formula & method & conventional cell volume [Å³] \\
\hline
Al2CMo3 (beta-Mn type (A13), P4332, Z = 4) & experiment & 322.8 \\
BaMnO3 (P63/mmc, 10 atoms per cell, diffraction) & experiment & 135.4 \\
TbNiAl (P-62m, 9 atoms per cell, 300 K, powder XRD) & experiment & 165.1 \\
Mn2TiO4 (spinel, Fd-3m, 56 atoms per cell) & experiment & 652.6 \\
Al5Mo (R-3c, hexagonal axes, Z = 6, diffraction) & experiment & 556.8 \\
GdB6 (cubic, Pm-3m, Z = 1) & experiment & 69.27 \\
H3NCl (Pa-3, Z = 8, 291 K, diffraction) & experiment & 488 \\
BaCu2O2 (I41/amd, Z = 4, diffraction) & experiment & 329.5 \\
H4C3N (P21/c, 32 atoms per cell, 20 K, diffraction) & experiment & 291.1 \\
Ba3BAsO3 (P63/mmc, Z = 2, diffraction) & experiment & 360.1 \\
Zr3Pb (A15, Pm-3n, 8 atoms per cell) & experiment & 180.9 \\
UB4 (UB4 type, P4/mbm, Z = 4, X-ray diffraction) & experiment & 199.2 \\
BaNaZrF7 (Pnma, 40 atoms per cell, 293 K, diffraction) & experiment & 569.2 \\
Na5Nd(WO4)4 (I41/a, 104 atoms per cell, single crystal, 300 K, single-crystal XRD) & experiment & 1533 \\
RbCaF3 (Pm-3m, 5 atoms per cell) & experiment & 88.24 \\
V3B2 (D5a, P4/mbm, 10 atoms per cell) & experiment & 100.9 \\
Rb3TaO8 (I-42m, 24 atoms per cell, powder, X-ray diffraction) & experiment & 400.1 \\
La2CuO4 (K2NiF4 type, I4/mmm, 14 atoms per cell) & experiment & 188.3 \\
MnH4SN2O4 (Pccn, 48 atoms per cell, 293 K, diffraction) & experiment & 458.5 \\
Li2S (anti-fluorite, Fm-3m, Z = 4, 298 K) & experiment & 186.7 \\
ErFe2Si2 (ThCr2Si2 type, I4/mmm, 10 atoms per cell) & experiment & 149.7 \\
Nb3Al (Cr3Si type, Pm-3n, Z = 2) & experiment & 139.3 \\
LiMnPO4 (Pnma, Z = 4, diffraction) & experiment & 302.7 \\
K2In3CuSe6 (C2/c, 96 atoms per cell, 293 K, diffraction) & experiment & 2772 \\
SrLiB9O15 (R3c, hexagonal axes, 156 atoms per cell, diffraction) & experiment & 1712 \\
PH9C2NO4 (P-1, Z = 4, 296 K, diffraction) & experiment & 588.8 \\
Rh3Sn2S2 (trigonal, R-3m, hexagonal axes, 21 atoms per cell) & experiment & 364.9 \\
Cs2NaGdBr6 (Fm-3m, 40 atoms per cell, powder X-ray diffraction) & experiment & 1461 \\
CrSb (NiAs type, P63/mmc, 4 atoms per cell, 298 K) & experiment & 80.4 \\
CeAuIn (P-62m, 9 atoms per cell) & experiment & 218.2 \\
GdCr3(BO3)4 (alpha, rhombohedral huntite-type, R32, hexagonal axes, 60 atoms per cell, 300 K, hexagonal setting, powder XRD) & experiment & 582.3 \\
Nb2Al (P42/mnm, Z = 10) & experiment & 511.7 \\